Simulation summary

Cd2SnSiP4 [I-4], Tm on Cd's site, site 2c at 0 0.5 0.25 by r²SCAN with HSE06 band edges (remark: 4f levels left out) → transition level above valence band (+1/0) 1.84 eV, transition level below conduction band (+1/0) 0.12 eV, transition level above valence band (0/-1) 1.89 eV, transition level below conduction band (0/-1) 0.06 eV
Ba3SeS2 [C2/c] by HSE → computed least direct gap 3.12 eV, computed band gap with spin-orbit coupling 2.88 eV
LiBaCeS3 [Cmcm] by r²SCAN+rVV10 → computed least direct gap 0.43 eV
V7IrSr16O32 [P4/mmm] by r²SCAN+U → density 5.52 g/cm³, energy above competing phases 55 meV/atom
Ba2CaB2Se6 [C2/m] by HSE → energy of formation -1.30 eV per atom
LaY2Si4 [Immm] by r²SCAN → field gradient Vzz (La) -3.71 ×10²¹ V/m², field gradient's asymmetry (La) 0.81, quadrupole coupling size (La) 18.5 MHz, highest NQR line (La) 3.68 MHz, field gradient Vzz (Y) 0.71 ×10²¹ V/m², field gradient's asymmetry (Y) 0.62
CoTa4Si [I422] by GGA-PBEsol → resistivity times mean free path, ρλ (in the basal plane) 12.74 10⁻¹⁶ Ω m², resistivity times mean free path, ρλ (along c) 15.15 10⁻¹⁶ Ω m², Poisson's ratio (Hill average) 0.304, longitudinal speed of sound in a polycrystal 5.074 km/s, transverse speed of sound in a polycrystal 2.691 km/s, elastic Debye temperature 359.3 K [experiment: CoTa4Si (P4/mcc): Debye temperature = 346 K (polycrystal, calorimetric, heat capacity at 0.6-10 K)]
HfZrCu3 [Cmcm] by r²SCAN → quadrupole coupling size (Zr) 12.7 MHz, highest NQR line (Zr) 3.72 MHz
Ba3GaS4Br [Pnma] by r²SCAN+rVV10 → field gradient Vzz (Ga) -2.79 ×10²¹ V/m², field gradient's asymmetry (Ga) 0.20, quadrupole coupling size (Ga) 11.5 MHz, highest NQR line (Ga) 5.81 MHz, field gradient Vzz (Br) 4.41 ×10²¹ V/m², field gradient's asymmetry (Br) 0.86
Sn3Ti5 [P6_3/mcm], Y on the Ti site (15-fold site), 1 in 20 by GGA-PBEsol → substitution energy -0.44 eV
Ga2O3–In2O3–SnO2 glass (27.5 mol% Ga2O3, 25.2 mol% In2O3, 47.3 mol% SnO2) by r²SCAN+rVV10 (remark: a learned potential made the glass; this method failed its lab check; its conductivities tend to be low) → Allen-Feldman thermal conductivity (600 K) 0.914 W/(m K)
AuGa [Pnma], (110) surface, 6.2 Å film by r²SCAN → surface energy 0.81 J/m²
alpha-Al2O3 [R-3c], Ca on Al's site next to Ti on Al's site by HSE (remark: shallow levels aren't counted) → highest stable charge 2 e, lowest stable charge -2 e
BiCa2F [P2_1/c] by r²SCAN+rVV10 → hole mass (along c) 0.30 m_e, hole mass (along b) 0.53 m_e, hole mass (normal to the bc plane) 46 m_e
lutetium(III) selenide [R-3c] by SevenNet-l3i5+D3(BJ) (machine-learned potential) → volume 26.5 Å³ per atom
La4AsTe7 [P-4m2] by r²SCAN+rVV10 → volume 30.9 Å³ per atom
ScYSr2Se4 [P2/m] by r²SCAN+rVV10 → mean Bader charge (Sr) 1.40 e, mean Bader charge (Y) 1.79 e, mean Bader charge (Sc) 1.63 e, mean Bader charge (Se) -1.56 e
fcc rhodium, dilute Y impurity by r²SCAN (remark: it replaces Rh) → heat of solution from its element -1.02 eV, heat of solution at saturation 1.37 eV, change of volume 9.3 Å³ per solute atom, strongest binding with a neighbouring vacancy 0.35 eV
TlKCl2(11-20) slab [R3m], 4.3 Å film by r²SCAN → surface electron affinity 1.34 eV
LiPd [P-6m2] by r²SCAN → field gradient Vzz (Li) -0.21 ×10²¹ V/m², field gradient's asymmetry (Li) 0.00, quadrupole coupling size (Li) 0.207 MHz, highest NQR line (Li) 0.104 MHz, field gradient Vzz (Pd) 11.8 ×10²¹ V/m², field gradient's asymmetry (Pd) 0.00
4H-SiC [P63mc] by r²SCAN (remark: signs depend on the cell's orientation) → ions' part of the Pockels coefficient (r51) -0.25 pm/V, ions' part of the Pockels coefficient (r13) -0.29 pm/V, ions' part of the Pockels coefficient (r33) 0.72 pm/V
Ca2MgAsP [Cmc21], electrons by HSE06 + SOC → Seebeck coefficient at 600 K (doping 1e+18 per cm³) -504 μV/K, Seebeck coefficient at 600 K (doping 1e+19 per cm³) -308 μV/K, Seebeck coefficient at 600 K (doping 1e+20 per cm³) -138 μV/K, Seebeck coefficient at 600 K (doping 1e+21 per cm³) -69 μV/K
Pu3AgRb4O12 [Im-3m] by HSE → computed band gap 2.13 eV
PtAgF5 [C2/c] by r²SCAN + SOC (remark: The undoped crystal's own electrons and holes change the coefficient by 10 μV/K or more up to 10²⁰ per cm³ at 600 K and up to 10²¹ at 900 K, and the second set's often at heavier doping and lower temperature too. Those values, of which some even have their sign reversed, hang on the gap, and on giving electrons and holes the same relaxation time. r2SCAN usually makes a gap too narrow. HSE06 gives these bands a gap of 1.82 eV; The holes are so heavy that they may hop rather than move in bands, which the calculation assumes) → undoped conductivity over relaxation time (third, 300 K) 8e-05 ×10¹⁸ per Ω m s, undoped conductivity over relaxation time (third, 600 K) 0.019 ×10¹⁸ per Ω m s, undoped conductivity over relaxation time (third, 900 K) 0.11 ×10¹⁸ per Ω m s
K2AgP [Cmcm] by r²SCAN and r²SCAN+rVV10 → static permittivity 10.2
PbH2CdO2Cl2 [P3m1] by AFQMC → cohesive energy 3.361 eV/atom
AlGa3Ir4Y2 [P-4m2] by r²SCAN → resistivity times mean free path along worst axis 23.1 ×10⁻¹⁶ Ω m²
X2-yttrium orthosilicate by r²SCAN+rVV10 → static permittivity 11.2 [experiment: static permittivity = 10.39 (monoclinic, single crystal, along b, 296 K, multi-mode whispering gallery microwave resonator)]
FeCaO2Cl(20-1) slab [C2/m], terminated by OCl over Fe, from the bulk band edges by HSE → surface ionization energy 6.99 eV
CuSrTlCl4 [P2_1/m] by r²SCAN+rVV10 → field gradient Vzz (Cu) 2.53 ×10²¹ V/m², field gradient's asymmetry (Cu) 0.66, quadrupole coupling size (Cu) 13.5 MHz, highest NQR line (Cu) 7.20 MHz
Zn impurity at the In site of the TiN(001)/InP(001) heterointerface, 1.43×10¹⁴ per cm² by r²SCAN (remark: a nearly equal site gives another shift; the Fermi level reaches a band edge; an idealized interface; this method failed its lab check on Si and Ge) → shift of the electron barrier (doped less clean) 0.67 eV
BaSi2 [P4332], Y substituting for Ba, 1 in 8 by HSE → computed widest gap near the Fermi level 0.350 eV, computed gap between filled and empty levels 0.000 eV [experiment: undoped BaSi2 (Pnma): band gap = 1.24 eV (diffuse reflectance)]